DFT results

GaLi2Rh (space group #123) / PBEsol+DMFT / Sommerfeld coefficient: 3.552 mJ/(mol K²)
Ni4Ru3Co3Y2 (space group #191), 1/1 superlattice / PBEsol+DMFT / Sommerfeld coefficient: 92.17 mJ/(mol K²)
Ga2Pt4TiMg (space group #38), in the MgScPt4Ga2 lattice / PBEsol+DMFT / Sommerfeld coefficient: 7.328 mJ/(mol K²)
NiAlP (space group #187), in the MgNiP lattice / PBEsol+DMFT / Sommerfeld coefficient: 3.288 mJ/(mol K²)
VZr2S2Se4 (space group #156) / PBEsol+DMFT / Sommerfeld coefficient: 33.165 mJ/(mol K²)
IrMoNb2 (space group #225) / PBEsol+DMFT / Sommerfeld coefficient: 8.788 mJ/(mol K²)
Al5Zn2Ti (space group #12), -1% isotropic strain within the (010) plane / PBEsol+DMFT / Sommerfeld coefficient: 6.320 mJ/(mol K²)
RuO2 (space group P42/mnm), +0.5% uniaxial strain along [100] / PBEsol+DMFT / Sommerfeld coefficient: 13.569 mJ/(mol K²); vs measured: RuO2 (P42/mnm): Sommerfeld coefficient 5.13 mJ/(mol K²) (from 1.1 to 10 K, from the heat capacity, on a single crystal)